{"formula": "Cs2AmO4", "sg": "I4/mmm", "xc": "r2SCAN", "ΔE to next VB (same spin) [eV]": 0.15}
{"formula": "tetragonal Al2Au5Ca2", "sg": "P4/mmm", "xc": "r2SCAN", "closest Au–Al contact distance [Å]": 2.52, "closest Ca–Au contact distance [Å]": 3.02}
{"formula": "Heusler AlTaCo2", "xc": "r2SCAN", "net spin moment [μ_B/atom]": 0.5, "observed": "saturation moment per atom = 0.375 μB"}
{"formula": "a-Si2N2O", "case": "Sc_Si, site average", "xc": "HSE06", "remark": "this method failed its lab check in oxides; a learned potential made the glass; the carrier often lies away from the defect", "(-/0) defect level above the top of the valence band [eV]": 0.93, "(-/0) defect level below the bottom of the conduction band [eV]": 3.75}
{"formula": "ZrNbSn", "sg": "I4/mmm", "xc": "r2SCAN", "mean net atomic charge of Zr from Bader analysis [e]": 1.29, "mean net atomic charge of Nb from Bader analysis [e]": 0.26, "mean net atomic charge of Sn from Bader analysis [e]": -1.55}
{"formula": "BaEr2CuO5", "sg": "Pnma", "xc": "PBE+D3", "heat of formation [eV per atom]": -2.8}
{"formula": "monoclinic Ta3As", "sg": "C2/c", "xc": "r2SCAN", "average QTAIM atomic volume of Ta [Å^3]": 16.6, "average QTAIM atomic volume of As [Å^3]": 18.7}
{"formula": "orthorhombic MoCaSr2O6", "sg": "Pmmn", "case": "p-type carriers", "xc": "r2SCAN+SOC", "peak thermoelectric power factor per relaxation time at room temperature [×10¹⁰ W/(m K² s)]": 14, "peak thermoelectric power factor per relaxation time at 600 K [×10¹⁰ W/(m K² s)]": 36, "peak thermoelectric power factor per relaxation time at 900 K [×10¹⁰ W/(m K² s)]": 49}
{"formula": "orthorhombic CoCrV6", "sg": "Cmmm", "xc": "r2SCAN", "θ_CW [K]": 11}
{"formula": "monoclinic C4H10BN3", "sg": "P21/c", "xc": "HSE06", "theoretical band gap E_g [eV]": 6.1}
{"formula": "orthorhombic ordered PbHf0.5Zr0.5F6", "sg": "C222", "xc": "MGGAC", "remark": "doubtful", "conduction-band effective mass [m₀]": 1.72}
{"formula": "cubic SnCu2", "sg": "Fd-3m", "xc": "r2SCAN", "orbital-resolved DOS at E_F for Cu 3d (eV⁻¹ per Cu atom)": 0.089, "orbital-resolved DOS at E_F for Sn 5s (eV⁻¹ per Sn atom)": 0.12, "orbital-resolved DOS at E_F for Sn 5p (eV⁻¹ per Sn atom)": 0.40}
{"formula": "zinc-blende InP", "case": "p-type carriers", "xc": "PBEsol on HSE06 bands+SOC", "DOS effective mass including valley degeneracy at room temperature [m₀]": 0.92, "effective DOS at room temperature [×10¹⁹ per cm³]": 2.2, "S (model, 1e18 cm⁻³, 300 K) [uV/K]": 450, "modelled peak thermoelectric power factor at room temperature [μW/(cm K²)]": 24, "high-frequency relative permittivity": 9.40, "static dielectric constant": 12.3}
{"formula": "tetragonal Al3NiMn2", "sg": "P4/mmm", "xc": "LAK", "net spin moment [μ_B/atom]": 0.9}
{"formula": "hexagonal AgSm3SiS7", "sg": "P63", "xc": "r2SCAN", "largest component of the Pockels tensor [pm/V]": 1.26, "maximum n³r [pm/V]": 22.1, "max. EO figure of merit n³r/ε_r (ε_r parallel to the field) [pm/V]": 1.41}
{"formula": "orthorhombic Pd2Li2H3", "sg": "Cmmm", "xc": "PBEsol with the coupling to phonons", "γ [mJ/(mol K²)]": 3.29}
{"formula": "rhombohedral TaCa3O6", "sg": "R-3", "xc": "r2SCAN", "G [GPa]": 39.2, "tensile modulus [GPa]": 105, "Poisson's coefficient ν": 0.34, "ρ_calc [g/cm3]": 4.60, "hydrostatic bulk modulus [GPa]": 109, "universal anisotropic index": 0.26}
{"formula": "ZrHg", "sg": "P4/mmm", "xc": "r2SCAN", "heat of formation [eV per atom]": -0.2}
{"formula": "trigonal AlIn5N5As", "sg": "P3m1", "xc": "PBEsol", "heat of formation [eV per atom]": -0.1}
{"formula": "cubic Co7W", "sg": "Fm-3m", "xc": "r2SCAN", "W-site V_zz [×10²¹ V/m²]": 0.00}
{"formula": "trigonal AlGeP", "sg": "P3m1", "case": "p-type carriers", "xc": "HSE06+SOC", "S (900 K, doping 1e+18 cm⁻³) [uV/K]": 570, "S (900 K, doping 1e+19 cm⁻³) [uV/K]": 378, "S (900 K, doping 1e+20 cm⁻³) [uV/K]": 200, "S (900 K, doping 1e+21 cm⁻³) [uV/K]": 61}
{"formula": "cubic CmO2(3 1 1) surface", "sg": "Fm-3m", "case": "9.7 Å slab", "xc": "LDA+U", "specific surface energy [J m⁻²]": 1.6}
{"formula": "tetragonal SnV2Ti", "sg": "P42/mmc", "xc": "r2SCAN", "average QTAIM atomic volume of Ti [Å^3]": 12.5, "average QTAIM atomic volume of V [Å^3]": 14.6, "average QTAIM atomic volume of Sn [Å^3]": 25.4}
{"formula": "monoclinic ScIBr2", "sg": "C2/m", "xc": "r2SCAN+rVV10", "ρ_calc [g/cm3]": 4.15, "formation energy with respect to competing phases [meV atom⁻¹]": 5, "E_coh [eV per atom]": 3.91}